First-principles data

tetragonal CuFeCrO4 (space group P4122, #91) by hybrid DFT (HSE06) -> computed electronic band gap 3.15 eV
triclinic Bi7Ta3O18 (space group P1, #1), (010) facet by DFT (r2SCAN) -> surface formation energy 0.76 J m⁻²
MoReSi (space group P-62m) by PET-OMAD-S (machine-learned potential) -> single-crystal elastic constant C44 91.43 GPa, ν_VRH 0.363, speed of sound (longitudinal, polycrystalline) 5.505 km/s, aggregate shear-wave velocity VS 2.551 km/s, θD from the mean sound velocity 355.4 K
hexagonal LaBr3 by r²SCAN and r²SCAN+rVV10 -> highest polar LO phonon frequency 189 1/cm
LiTl(100) (Pm-3m) on top of InGa3N4(010) (Cm) [wurtzite (11-20)] by r²SCAN+rVV10 (remark: this method failed a lab check: work of separation) -> work of separation 1.51 J m⁻²
HgCd5O6 (space group C2/m) by DFT (r2SCAN) (remark: with spin-orbit coupling) -> formation energy with respect to competing phases 46 meV/atom
rhombohedral BaIrNiCu (space group R3m, #160), under biaxial strain of +0.8% in the (0001) plane by PET-OMat-S (machine-learned potential) -> lowest zone-centre optic mode frequency (negative when imaginary) 48.40 1/cm
tetragonal Ho2InSe (space group P4/nmm, #129) by DFT (r2SCAN) -> atomic volume 26.0 Å³/atom
tetragonal V2Ru3Zn (space group P4/mmm, #123) by DFT (r2SCAN) -> spin polarisation at the Fermi level 22 %
tetragonal In2AsP (space group I-42d, #122), electrons as charge carriers by HSE06 + SOC -> thermoelectric power (TEP) at 900 K with doping of 1e+18 per cubic centimetre -291 μV K⁻¹, thermoelectric power (TEP) at 900 K with doping of 1e+19 per cubic centimetre -128 μV K⁻¹
orthorhombic Pr4O4Se3 (space group Amm2, #38) by DFT (r2SCAN) -> atomic volume 20.6 Å³/atom [measured: volume = 20.11 Å³/atom (293 K, diffraction)]
hexagonal Re7CN2 (space group P-6m2, #187) by DFT (PBEsol) -> formation energy from the elements -0.13 eV atom⁻¹
tetragonal Na3RuH7 (space group P42/mnm, #136), valence-band holes by HSE06 + SOC (remark: The holes are so heavy that they may hop rather than move in bands, which the calculation assumes) -> peak τ-scaled power factor σS²/τ at 300 K 3.1 ×10¹⁰ W/(m K² s), peak τ-scaled power factor σS²/τ at 600 K 3.1 ×10¹⁰ W/(m K² s), peak τ-scaled power factor σS²/τ at 900 K 2.9 ×10¹⁰ W/(m K² s)
monoclinic Ca2N2S (space group C2/c, #15) by DFT (r2SCAN) -> shear elastic modulus 32.4 GPa, Young's modulus 83.2 GPa, Poisson's ratio ν 0.28, D_calc 2.68 g/cc, K 63.8 GPa, Ranganathan–Ostoja-Starzewski anisotropy index 0.97
tetragonal Mg2CoH5 (space group P4/nmm, #129), valence-band holes by r²SCAN + SOC (remark: The undoped crystal's own electrons and holes change the coefficient by 10 μV/K or more up to 10¹⁹ per cm³ at 600 K and up to 10²⁰ at 900 K, and the second set's often at heavier doping and lower temperature too. Those values, of which some even have their sign reversed, hang on the gap, and on giving electrons and holes the same relaxation time. r2SCAN usually makes a gap too narrow. HSE06 gives these bands a gap of 1.32 eV) -> thermoelectric power (TEP) at 900 K with doping of 1e+18 per cubic centimetre -160 μV K⁻¹, thermoelectric power (TEP) at 900 K with doping of 1e+19 per cubic centimetre -104 μV K⁻¹, thermoelectric power (TEP) at 900 K with doping of 1e+20 per cubic centimetre 238 μV K⁻¹, thermoelectric power (TEP) at 900 K with doping of 1e+21 per cubic centimetre 145 μV K⁻¹
orthorhombic MnFe(PO4)2 (space group Pmn21, #31), T = 300 K by r²SCAN+U -> median mean free path Λ of thermal energy carriers 26 nm, median group speed of heat-conducting phonon modes 3.4 km/s, median lifetime of heat-carrying phonons 7.1 ps
orthorhombic Cs3FeS3 (space group Cmce, #64) by r²SCAN+rVV10 -> E_hull 0.0 meV/atom, energy of cohesion 3.58 eV atom⁻¹, D_calc 3.93 g/cc
Cs2CdCr4O14·2H2O (space group P-1) by DFT (r2SCAN) -> elastic modulus c24 -0.2 GPa, elastic modulus c25 0.7 GPa, elastic modulus c26 -0.5 GPa, elastic modulus c34 4.2 GPa, elastic modulus c35 -2.0 GPa, elastic modulus c36 0.1 GPa
monoclinic CrPaTe4 (space group C2/m, #12) by r²SCAN+rVV10 -> conduction-band mass along the layers 9.2 m_e, DOS effective mass md* of the conduction band 14 m_e, conduction-band effective DOS at 300 K 1.3e+21 per cm³, energy distance to the next-lowest conduction band with the same spin orientation 0.00 eV, effective mass (holes) 1.2 m_e, in-plane effective mass of holes 1.5 m_e
hexagonal KSrBO3 (space group P63/mmc, #194) by DFT (r2SCAN) -> formation energy from the elements -2.71 eV atom⁻¹
hexagonal BaCu(CO3)F2 (space group P63/m, #176) by DFT (r2SCAN) (remark: without LO-TO splitting) -> highest-frequency Γ mode without LO–TO splitting 1424 1/cm
rhombohedral CdSbP (space group R3m, #160) by DFT (r2SCAN) -> width of the energy window where the principal components of Re ε differ in sign 0.00 eV, CIELAB chroma 8, CIE L* 84, a* -3, b* 8, smallest eigenvalue of the plasma frequency tensor 6.27 eV
hexagonal Ba3(BO3)As (space group P63/mmc, #194), O-site vacancy, in the growth limit that most favours this defect by r²SCAN with HSE06 band edges (remark: further charges may be stable) -> defect formation energy at mid-gap 1.17 eV
orthorhombic Ca2Mg (space group Cmcm, #63) by DFT (r2SCAN) -> color coordinate L* 84, CIE a* -1, CIELAB yellow-blue coordinate b* 2, chroma (C*ab) 2